Simulation summary

compound, symmetry, system, method, remark, result, experiment
C8H4IO3Re, "P212121, No. 19", -, r²SCAN+rVV10, -, per-atom electron population of the occupied O(2p) states 4.4; barycentre of the filled part of the O 2p band referenced to the valence band edge E_v -5.65 eV; per-atom electron population of the occupied I(5p) states 4.9; barycentre of the filled part of the I 5p band referenced to the valence band edge E_v -1.53 eV, -
VFe, P4/nmm, -, MS2, doubtful, magnetization M 0.71 μ_B/atom, "VFe (CuZn type, Pm-3m): saturation moment per atom = 0.49 μB (0 K, ordered state)"
KYb(BH4)4, "C2/c, No. 15", -, r2SCAN, -, elastic constant C44 2.7 GPa; elastic constant C55 4.5 GPa; elastic constant C66 1.9 GPa; elastic constant C15 -1.0 GPa; elastic constant C25 -0.4 GPa; elastic constant C35 0.0 GPa, -
C28H26N4NiO10, "P-1, No. 2", -, r²SCAN+rVV10, -, magnetic moment at the Ni site 1.65 μ_B, -
La6Sn2Si, "Amm2, No. 38", -, r2SCAN, -, heat of formation -0.69 eV atom⁻¹, -
Ba3In2WO9, "P-3m1, No. 164", hole-type charge carriers, r²SCAN + spin-orbit coupling, -, maximum power factor per unit relaxation time (PF/τ) at room temperature 20 ×10¹⁰ W/(m K² s); maximum power factor per unit relaxation time (PF/τ) at 600 K 35 ×10¹⁰ W/(m K² s); maximum power factor per unit relaxation time (PF/τ) at 900 K 41 ×10¹⁰ W/(m K² s), -
Ca3Al2P4, "C2/c, No. 15", "La_Ca defect, at (0.12, 0.37, 0.97), Wyckoff 8f", r²SCAN with HSE06 band edges, further charges may be stable, number of unpaired electrons (q = +1) 0.00; number of unpaired electrons (q = 0) 1, -
InGeF7, "P21, No. 4", -, r2SCAN, -, ion-clamped dielectric constant 2.31; ionic part of the relative permittivity 5.37; refractive index 1.52; optical anisotropy Δn 0.011; below-gap reflectance 0.042; α_e 7.95 Å³ per formula unit, -
Cu2GaAlSe2S2, "C2, No. 5", "Mg_Al defect, in the growth environment that most promotes this defect", r²SCAN with HSE06 band edges, -, formation energy in the 0 charge state with the Fermi level at the valence band maximum 0.95 eV; formation energy in the -1 charge state with the Fermi level at the valence band maximum 1.05 eV, -
BaSrPdGa, "R3m, No. 160", -, PET-MAD-S 1.6 (machine-learned potential), -, c44 6.39 GPa; ν (Hill average) 0.323; longitudinal sound velocity v_l (polycrystalline) 2.791 km/s; polycrystalline transverse sound velocity 1.427 km/s; Debye temperature from elastic constants 144.5 K, -
K2U3O8(IO3)4, "P-1, No. 2", -, r2SCAN, -, mean atomic volume 16.8 Å³/atom, "volume = 16.28 Å³/atom (293 K, diffraction)"
La2YLu3O9, "P3m1, No. 156", -, PBEsol, -, compression modulus 143 GPa, -
Ca5Pd24Ag3, "Cmm2, No. 35", B_i defect, r2SCAN, -, volume change on inserting one B atom 8.0 Å³; difference in total cell magnetic moment (with minus without one interstitial B atom) 0.00 μ_B, -
PbGa2O4, "Ama2, No. 40", -, r2SCAN, signs depend on the cell's orientation, lattice contribution to the linear electro-optic coefficient r51 -2.88 pm/V; lattice contribution to the linear electro-optic coefficient r33 -0.07 pm/V; lattice contribution to the linear electro-optic coefficient r42 0.37 pm/V; lattice contribution to the linear electro-optic coefficient r13 -0.44 pm/V; lattice contribution to the linear electro-optic coefficient r23 -0.35 pm/V, -
MnIrZn4, "Immm, No. 71", -, HSE06, not the ground state, magnetization M 0.72 μ_B/atom, -
marcasite CrSb2, -, -, PBEsol, -, longitudinal sound speed c_l 4.51 km/s; transverse speed of sound 2.63 km/s; T_D 308 K, "Debye temperature = 290 K (marcasite/loellingite type, 90 K, calorimetric, maximum of the temperature-dependent Debye temperature)"
MgCuZn2Se4, "I-42m, No. 121", -2% uniaxial strain parallel to [100], r2SCAN, -, strain energy E_s 0.579 meV per atom; uniaxial tensile stress (negative in compression) -0.338 GPa, -
Ba2CaB6O12, R-3, holes, r²SCAN + spin-orbit coupling, -, 300 K Seebeck coefficient when doped to 1e+18 carriers per cubic centimeter 731 μV/K; 300 K Seebeck coefficient when doped to 1e+19 carriers per cubic centimeter 532 μV/K; 300 K Seebeck coefficient when doped to 1e+20 carriers per cubic centimeter 334 μV/K; 300 K Seebeck coefficient when doped to 1e+21 carriers per cubic centimeter 131 μV/K, -
Cd2SnSiAs4, "I-4, No. 82", -, vdW-DF-C09, doubtful: the gap is so narrow that the bands may be crossed or inverted, calculated VBM–CBM gap 0.03 eV, -
Hf2Ir3Si, "R-3m, No. 166", -, r2SCAN, -, CIELAB lightness L* 77; a* coordinate in CIELAB color space 2; CIELAB yellow-blue coordinate b* 1; colour coordinate C* (CIELAB) 2, -
Rb3LiPa3S8, "R-3m, No. 166", -, r²SCAN+rVV10, -, magnetic moment at the Pa site 0.89 μ_B, -
Cu3BrCl3, P63/m, -, r²SCAN+U+rVV10, -, "bare plasma frequency ω_pl 1.61 eV; square root of the mean-square Fermi velocity 1.85 ×10⁵ m/s; ρλ 36.8 ×10⁻¹⁶ Ω m²; plasma frequency along the direction where it is lowest 1.16 eV; ω_p,max 2.25 eV; product of resistivity and electron mean free path along the most favourable axis 19.0 ×10⁻¹⁶ Ω m²", -
MgCdGe2P4, "I-4, No. 82", -, PET-OMat-S+D3(BJ) (machine-learned potential), -, c44 46.74 GPa; ν (Hill average) 0.292; longitudinal sound velocity v_l (polycrystalline) 5.504 km/s; polycrystalline transverse sound velocity 2.985 km/s; Debye temperature from elastic constants 354.1 K, -
LaCo3, "R-3m, No. 166", -, r2SCAN, -, heat of formation -0.04 eV atom⁻¹, -
YCuAlP, R3m, -, r²SCAN+rVV10, -, mean atomic volume 18.0 Å³/atom, -
Ni9CuAl2, P4/mmm, -, r2SCAN, -, d(log moment)/d(log volume) 1.07; bulk modulus 202 GPa, -
BaSeO4, "Pnma, No. 62", -, r2SCAN, -, effective mass of electrons along the crystallographic b axis 0.56 mₑ; electron effective mass m_e* along the c direction 0.58 mₑ; effective electron mass in the a direction 0.61 mₑ, -
NiCl2·2H2O, "C2/m, No. 12", -, r²SCAN+U+rVV10, -, Curie–Weiss temperature 7.5 K, -
Y3RhPt2, "Cmmm, No. 65", -, r2SCAN, -, ε_2 at 0.5 eV excluding the intraband (Drude) term 41; ε_2 at 0.75 eV excluding the intraband (Drude) term 21; ε_2 at 1 eV excluding the intraband (Drude) term 13; ε_2 at 1.25 eV excluding the intraband (Drude) term 11; ε_2 at 1.5 eV excluding the intraband (Drude) term 11; ε_2 at 2 eV excluding the intraband (Drude) term 9.3, -
RbNaAuBr4, "Pmmm, No. 47", -, LDA, -, heat of formation -1.31 eV atom⁻¹, -
Pr2Ni2In, "P4/mbm, No. 127", -, r2SCAN, -, plasma frequency 3.6 eV; Fermi-surface rms of the electron group velocity 0.42 ×10⁶ m/s; spin-summed density of states at the Fermi energy 0.64 per eV per atom; λ 0.52; transport electron-phonon coupling constant 0.53; phonon energy at which the cumulative transport electron-phonon coupling reaches half its total 10 meV, -
CaLu2O4, "Cmcm, No. 63", evaluated at temperature T = 300 K, r2SCAN, -, lattice thermal conductivity 6.9 W/mK; isotopically pure lattice thermal conductivity 6.9 W/mK; lattice thermal conductivity of a polycrystal with 100 nm grains 5.1 W/mK; phonon thermal diffusivity 2.7 mm²/s; volumetric heat capacity at constant volume 2.56 MJ/(m³ K); C_v-weighted anharmonic phonon linewidth as % of frequency 2.2, -